The element Ti has an electron affinity of 7.3 kJ/mol.

For Bi, the electron affinity is 91 kJ/mol.